First-principles data

When BaNd2CuO5 [P4/mbm] is calculated with DFT-r2SCAN, the frequency of the highest phonon mode is 650 cm^-1, the centroid of the phonon DOS is 268 cm^-1, the θD (from mean phonon frequency) is 514 K, the largest frequency gap in the phonon band structure is 0 cm^-1, the zero-point energy is 49.8 meV atom⁻¹ and the isochoric specific heat capacity (298 K) is 0.335 J/g·K.
When amorphous Si72N28 at 2.428 g/cm³ is calculated with r²SCAN+rVV10 (remark: a learned potential made the glass), the E is 138 GPa, the mean coordination number ⟨r⟩ is 3.69, the average bond distance is 2.102 angstrom, the formation energy per atom is -0.311 eV/atom and the scalar pressure is -3.0 GPa.
We ran DFT-r2SCAN on SrCu2O3 [Cmmm] and found that its mean-field estimate of the ordering temperature is 478 K and its Curie–Weiss θ is -316 K.
We ran DFT-r2SCAN on Ni15PtAl4 [P4/mmm] and found that its avg. Bader vol. (Ni) is 12.4 Å^3, its avg. Bader vol. (Pt) is 16.2 Å^3 and its avg. Bader vol. (Al) is 5.0 Å^3.
When TiW(110) [bcc (110)] grown on beryllium selenide (110) is calculated with r²SCAN+rVV10 (remark: this method failed a lab check: work of separation), the work of separation is 1.98 J/m2.
When Ti7Nb3Ga3Sb3 [P-62m] is calculated with DFT-r2SCAN, the average Bader charge of Ti is 1.01 e, the average Bader charge of Nb is 0.51 e, the average Bader charge of Ga is -1.27 e and the average Bader charge of Sb is -1.60 e.
We ran DFT-r2SCAN on K2Sb(CO3)(PO4) [P2_1/m] and found that its first-neighbor distance r(C–O) is 1.23 angstrom, its first-neighbor distance r(P–O) is 1.50 angstrom, its first-neighbor distance r(Sb–O) is 2.06 angstrom and its first-neighbor distance r(K–O) is 2.63 angstrom.
When the inner-shell 3d5/2 electrons of Sr atoms in Sr3Ga4O9 [P-1] is calculated with DFT-HSE06, the core-level binding energy referenced to the VBM is 129.43 eV.
We ran r²SCAN+rVV10 shifted to the HSE06 gap on RbMnThS4 [P-1] and found that its theoretical excess of the optical onset over the energy gap is 0.06 eV, its optical absorption edge at 10 μm⁻¹ (direct transitions only) is 2.10 eV, its α_dir(589 nm) is 10 per μm and its ideal PCE at 0.5 μm absorber thickness (direct transitions only) is 29.5 %.
As measured, Tb6Br7 (C2/m) has a volume of 29.15 Å³/atom (diffraction). We ran r²SCAN+rVV10 on Tb6Br7 [C2/m] and found that its cell volume per atom is 29.5 A^3/atom.
We ran r²SCAN+rVV10 with HSE06 band edges on the zinc selenide (110)/orthorhombic cesium lead bromide (010) interface, lattice match 2 and found that its VBO (ZnSe relative to CsPbBr3) is 0.00369 eV and its CBO (ZnSe relative to CsPbBr3) is 0.678 eV.
We ran DFT-r2SCAN on the (10-1) BaYAgO3 surface [P2_1/m] (O termination above YO, from the bulk band edges) and found that its surface EA is 1.53 eV.
When C2H7NS [Cc] (under 1.5 GPa pressure) is calculated with HSE06+D3, the theoretical electronic band gap is 5.02 eV.
When an YPb2 contact on aluminum nitride (0001) is calculated with DFT-r2SCAN, the interface energy per unit area is 1.32 J/m2.
When PuRh3B2 [P6/mmm] is calculated with DFT-r2SCAN, the largest magnetic moment from the spin density integrated over an atomic sphere is 4.98 μB.
When the Te(Sb) defect in Pa3Rh3Sb4 [I-43d] is calculated with r²SCAN with HSE06 band edges (remark: further charges may be stable), the ε(0/+) − Ev is 0.89 eV and the Ec − ε(0/+) is 0.02 eV.
When V6WCr5 [Cmmm] is calculated with DFT-r2SCAN, the normalized volume derivative of the magnetic moment, (V/M)(dM/dV) is 7.18 and the bulk modulus under hydrostatic loading is 125 GPa.
When Rb2NaAgF6 [Fm-3m] is calculated with DFT-r2SCAN, the Curie–Weiss θ is -36 K.
We ran r²SCAN+rVV10 with HSE06 band edges on the Cl(i) defect in DyAl3Cl12 [P3_112] and found that its spectral width of the emission at T = 300 K (e⁻ capture, initial q = 0) is 0.66 eV.
When CaRu2Ge2 [I4/mmm] is calculated with DFT-r2SCAN, the Drude plasma frequency is 3.0 eV, the RMS Fermi speed is 0.43 ×10⁶ m/s, the electron–phonon coupling-weighted log-average phonon energy ħω_log is 16 meV, the α²F(ω)/ω-weighted RMS phonon energy is 20 meV, the EPC constant λ × second moment of the phonon energy ⟨ω²⟩ is 78 meV² and the phonon energy at which the cumulative electron-phonon coupling λ(ω) reaches half its total is 16 meV.
When Na2P3 [Fmmm] is calculated with DFT-r2SCAN, the a-axis hole effective mass is 0.42 m_0, the hole mass along the b-axis is 0.50 m_0 and the c-axis hole mass mh,c is 3.0 m_0.
We ran DFT-r2SCAN on SmNiGa [Pnma] and found that its E_form is -0.62 eV/atom.
We ran r²SCAN+rVV10 on PbScInTeSe6 [C2] and found that its net magnetization is 0.00 Bohr magnetons per atom.
We ran r²SCAN+rVV10 on KSrInBr6 [P-31c] and found that its average Bader charge of K is 0.86 e, its average Bader charge of Sr is 1.60 e, its average Bader charge of In is 1.55 e and its average Bader charge of Br is -0.67 e.